r²SCAN run on Sc₂Rh₅B₂Sb (#127) finished: interband ε2 (0.5 eV) = 47, interband ε2 (0.75 eV) = 29, interband ε2 (1 eV) = 24, interband ε2 (1.25 eV) = 24, interband ε2 (1.5 eV) = 20, interband ε2 (2 eV) = 18
r²SCAN+D3(BJ) run on ScBiO₃ (scandium bismuth oxide) (#62), (100) slab, d_slab = 8.8 Å finished: surface energy = 1.20 J/m2
r²SCAN + SOC run on CaP₃ (calcium phosphide) (#2), n-type conduction (remark: The undoped crystal's own electrons and holes change the coefficient by 10 μV/K or more up to 10¹⁹ per cm³ at 300 K, up to 10¹⁹ at 600 K and up to 10²⁰ at 900 K, and the second set's often at heavier doping and lower temperature too. Those values hang on the gap, and on giving electrons and holes the same relaxation time. r2SCAN usually makes a gap too narrow. HSE06 gives these bands a gap of 0.33 eV) finished: highest power factor over relaxation time (300 K) = 1.4 ×10¹⁰ W/(m K² s), highest power factor over relaxation time (600 K) = 6.8 ×10¹⁰ W/(m K² s), highest power factor over relaxation time (900 K) = 16 ×10¹⁰ W/(m K² s)
r²SCAN run on NbVO5 (Pmn21) finished: volume = 13.1 Å³/atom
r²SCAN+U run on Sr₂NbMoO₆ (strontium niobium molybdenum oxide) (#12) finished: shear modulus = 68.3 GPa, Young's modulus = 181 GPa, Poisson ratio = 0.32, density = 5.82 g/cm³, hydrostatic bulk modulus = 169 GPa, universal anisotropy index = 0.73
r²SCAN+D4 with independent particles and HSE06's gap, where absorption reaches 1 per μm run on ordered GaGe₀.₇₅Si₀.₂₅Se (#166) finished: photon energy at which absorption reaches 1 per μm = 1.36 eV
PBEsol+DMFT run on CoAg5Al (I4mm) finished: largest lasting moment of a d shell in the paramagnet = 1.721 μB, largest instantaneous moment of a d shell = 1.881 μB
HSE run on MnInF₄ (manganese indium fluoride) (#2) finished: sizes of the largest moments within atomic spheres (Mn) = 4.26 μB
r²SCAN run on Ti6MnGa2 (P-62m) finished: shear modulus = 57.4 GPa, Young's modulus = 144 GPa, Poisson ratio = 0.26, density = 5.49 g/cm³, hydrostatic bulk modulus = 98.3 GPa, universal anisotropy index = 0.14
HSE06 + SOC run on InGeSe (R-3m), holes finished: Seebeck coefficient at 900 K (doping 1e+18 per cm³) = 478 μV/K, Seebeck coefficient at 900 K (doping 1e+19 per cm³) = 338 μV/K, Seebeck coefficient at 900 K (doping 1e+20 per cm³) = 160 μV/K
GGA-PBEsol run on SrGeF₆ (#225) finished: shear modulus (Hill average) = 20.10 GPa, Young's modulus (Hill average) = 53.72 GPa, elastic constant C11 = 143.3 GPa, elastic constant C12 = 10.30 GPa, elastic constant C44 = 6.27 GPa
r²SCAN run on LiCuGe (lithium copper germanide) (#129), (001) slab finished: work function = 3.27 eV
r²SCAN+rVV10 run on La₂ZnInSe₅ (lanthanum zinc indium selenide) (#36) finished: mean Bader charge (La) = 1.83 e, mean Bader charge (Zn) = 0.75 e, mean Bader charge (In) = 0.91 e, mean Bader charge (Se) = -1.06 e
r²SCAN+rVV10 run on AgInSe₂(110)/AgInS₂(110) stack, fit 2 finished: work of separation = 1.01 J/m², shortest distance across = 2.48 Å, interface dipole = 0.04 eV
HSE06 + SOC run on Ca3V2O8 (R-3m), holes finished: highest power factor over relaxation time (300 K) = 12 ×10¹⁰ W/(m K² s), highest power factor over relaxation time (600 K) = 33 ×10¹⁰ W/(m K² s), highest power factor over relaxation time (900 K) = 44 ×10¹⁰ W/(m K² s)
r²SCAN run on Zn₈TeSe₇ (#216) finished: electronic permittivity = 6.63, ionic permittivity = 3.10, refractive index = 2.57, birefringence = 0.000, reflectance below the gap = 0.194, electronic polarisability = 58.4 Å³ per formula unit
r²SCAN+U run on quadruple perovskite DyCu3Fe4O12 (Im-3), at 600 K finished: isochoric heat capacity = 3.86 MJ/(m³ K), cubic forces at classical thermal displacements percent of harmonic = 20
r²SCAN run on HfTiSnC (hafnium titanium tin carbide) (#186) finished: energy of formation = -0.80 eV/atom
PET-OMat-S+D3(BJ) (machine-learned potential) run on C10H18Br2N4S2Sn (P-1) (remark: without LO-TO splitting) finished: top optical phonon = 3266 cm-1
GGA-PBEsol run on Sc3As2Te (P63/mmc), Se substituting for Te, 1 in 8 finished: density of states within about 0.4 eV of the Fermi level = 0.289 states/eV per atom
rev-vdW-DF2 run on BaAl₂S₄ (barium aluminum sulfide) (#125) finished: calculated smallest direct gap = 3.646 eV; vs experimental value: BaAl2S4 (cubic, Pa-3): band gap 4.1 eV
r²SCAN run on L12 Fe₃Ge, Pd at infinite dilution (remark: it replaces Fe; with a chemical potential of -0.1 eV for the replaced atom) finished: heat of solution from its element = 0.13 eV
GGA-PBEsol run on zinc-blende AlP (F-43m), +3% shear strain between [110] and [001] finished: static permittivity = 10.6; vs experimental value: unstrained AlP (F-43m): static permittivity 9.8 (compilation)
r²SCAN+rVV10 with HSE06 band edges run on Pm-3m SrTiO3(110) on R3c BiAlO3(11-20) finished: valence offset (film less substrate) = -0.0648 eV